RuSn2 (space group I4/mcm); PBEsol+DMFT; electronic heat capacity coefficient γ: 5.289 mJ/(mol K²)
SnTiTe$_{4}$ (space group P3m1), (0001) plane strained biaxially by -1.5%; PBEsol+DMFT; electronic heat capacity coefficient γ: 6.216 mJ/(mol K²)
LaYNi2Ge4 (space group Amm2), -0.75% biaxial strain in the (001) plane; PBEsol+DMFT; electronic heat capacity coefficient γ: 9.024 mJ/(mol K²)
Ga$_{2}$Co$_{2}$Ge(10$\bar{1}$0) surface (space group P$\bar{3}$m1), t$_{film}$ = 3.4 Å; PBEsol+DMFT; electronic heat capacity coefficient γ: 15.905 mJ/(mol K²)
A15 Mo$_{3}$Ge; PBEsol+DMFT; electronic heat capacity coefficient γ: 5.392 mJ/(mol K²)
CMo$_{2}$ (space group P$\bar{3}$m1); PBEsol+DMFT; electronic heat capacity coefficient γ: 3.693 mJ/(mol K²); vs expt.: CMo2 (Pbcn): Sommerfeld coefficient 5.61 mJ/(mol K²) (at a low temperature, from the heat capacity, on a polycrystal)
NiCuTe (space group F-43m), at 5 GPa; PBEsol+DMFT; electronic heat capacity coefficient γ: 3.990 mJ/(mol K²)
Ga$_{3}$NiLa$_{2}$ (space group Pmm2); PBEsol+DMFT; electronic heat capacity coefficient γ: 11.604 mJ/(mol K²)
W$_{6}$TiTa (space group Cmmm); PBEsol+DMFT; electronic heat capacity coefficient γ: 11.008 mJ/(mol K²)
MoVN(100) surface (space group P4/nmm), t$_{film}$ = 5.8 Å; PBEsol+DMFT; electronic heat capacity coefficient γ: 8.034 mJ/(mol K²)
RuAl2 (space group Fm-3m); PBEsol+DMFT; electronic heat capacity coefficient γ: 3.279 mJ/(mol K²)
FeZr$_{2}$ (space group I4/mcm); PBEsol+DMFT; electronic heat capacity coefficient γ: 7.551 mJ/(mol K²)
Ga$_{2}$IrFeLa (space group I$\bar{4}$m2), at the lattice parameters of LaFeIrSi$_{2}$; PBEsol+DMFT; electronic heat capacity coefficient γ: 31.640 mJ/(mol K²)
CaF2-type FeSi$_{2}$, sheared by +3% between the [110] and [001] axes; PBEsol+DMFT; electronic heat capacity coefficient γ: 9.408 mJ/(mol K²)
SnNi$_{2}$Te$_{2}$, 2D sheet, 2L, parallel orientation, Te eclipsing Te; PBEsol+DMFT; electronic heat capacity coefficient γ: 7.840 mJ/(mol K²)
RuFeYAsP (space group C2); PBEsol+DMFT; electronic heat capacity coefficient γ: 7.860 mJ/(mol K²)
Ga$_{2}$Pt$_{2}$Rh(0001) surface (space group P$\bar{3}$m1), t$_{film}$ = 10.4 Å; PBEsol+DMFT; electronic heat capacity coefficient γ: 4.480 mJ/(mol K²)
In$_{2}$Rh (space group P4/mmm); PBEsol+DMFT; electronic heat capacity coefficient γ: 3.564 mJ/(mol K²)
CoIrOs$_{4}$Si$_{2}$ (space group P$\bar{4}$m2), at the lattice parameters of Mo$_{4}$IrCoSi$_{2}$; PBEsol+DMFT; electronic heat capacity coefficient γ: 51.856 mJ/(mol K²)
AlHfTi$_{6}$ (space group P$\bar{6}$m2); PBEsol+DMFT; electronic heat capacity coefficient γ: 21.272 mJ/(mol K²)
AuCr$_{2}$N (space group Pmmn); PBEsol+DMFT (remark: not the ground state); electronic heat capacity coefficient γ: 17.028 mJ/(mol K²)
NiSb$_{4}$Te$_{7}$ (space group P$\bar{3}$m1), under 8 GPa pressure; PBEsol+DMFT; electronic heat capacity coefficient γ: 16.91 mJ/(mol K²)
VScSb(001) surface (space group Pnma), t$_{film}$ = 12.6 Å; PBEsol+DMFT; electronic heat capacity coefficient γ: 10.932 mJ/(mol K²)
Ti3O4 (space group I4/mmm); PBEsol+DMFT; electronic heat capacity coefficient γ: 6.559 mJ/(mol K²)
NiMn$_{2}$Cr (space group Fm$\bar{3}$m), (001) plane strained biaxially by +1.2%; PBEsol+DMFT; electronic heat capacity coefficient γ: 60.12 mJ/(mol K²)
Co$_{8}$Ti (space group I4/mmm); PBEsol+DMFT; electronic heat capacity coefficient γ: 117.18 mJ/(mol K²)
NiTaB (space group Cmcm), under 8 GPa pressure; PBEsol+DMFT; electronic heat capacity coefficient γ: 2.910 mJ/(mol K²)
IrRu$_{2}$Ti$_{3}$ (space group I4/mmm), (001) plane strained biaxially by -1.2%; PBEsol+DMFT; electronic heat capacity coefficient γ: 9.996 mJ/(mol K²)
TaVGa (space group Imma); PBEsol+DMFT; electronic heat capacity coefficient γ: 6.474 mJ/(mol K²)
CoV$_{3}$N$_{2}$ (space group P6$_{3}$/mmc); PBEsol+DMFT; electronic heat capacity coefficient γ: 20.952 mJ/(mol K²)
2H-NbSe$_{2}$; PBEsol+DMFT; electronic heat capacity coefficient γ: 8.388 mJ/(mol K²); vs expt.: Sommerfeld coefficient 20.49 mJ/(mol K²)
Cr$_{2}$CN (space group Pmma); PBEsol+DMFT; electronic heat capacity coefficient γ: 6.708 mJ/(mol K²)